crystal & symmetry & system & theory & volume [Å³ per atom] & measured \\
\hline
RbLiZnS2 & C2/c & - & BEEF-vdW & 23.1 & - \\
ScAuAl2 & P4/mmm & - & r2SCAN & 17.2 & - \\
Cu6TaVTe8 & No. 115 & +2% (110) biaxial strain & HSE06 & 27.7 & - \\
CdMn3Si2O8 & No. 31 & - & r2SCAN+U & 12.1 & - \\
Ca4Pd4ZnAg & C2/m & - & PBEsol & 20.9 & - \\
Y2Co5Cu5 & No. 47 & - & r2SCAN & 14.1 & - \\
baddeleyite (ZrO2) & - & 15 GPa & PBEsol & 10.6 & ZrO2 (P21/c) at ambient pressure: volume = 11.74 Å³/atom (diffraction) \\
Fe5Co3 & C2/m & - & r2SCAN & 11.5 & - \\
cubic Laves phase LaRh2 & - & - & r2SCAN & 18.6 & volume = 18.63 Å³/atom (diffraction) \\
MgGa5O8 & No. 216 & - & r2SCAN+D4 & 10.6 & - \\
RbRhSe2 & R-3m & - & r2SCAN & 24.1 & - \\
Cs2Cu3O2Br & No. 164 & - & r2SCAN+rVV10 & 27.1 & - \\
MgIn2Te4 & P-42m & - & r2SCAN+rVV10 & 35.2 & - \\
C10H6Cl2AuI4N2 & No. 2 & - & HSE06+D3(BJ) & 17.4 & - \\
LaErAg2Si2 & No. 164 & - & PET-OMat-S (machine-learned potential) & 21.9 & - \\
Y2C electride & No. 166 & - & r2SCAN+SOC & 23.2 & volume = 22.71 Å³/atom (diffraction) \\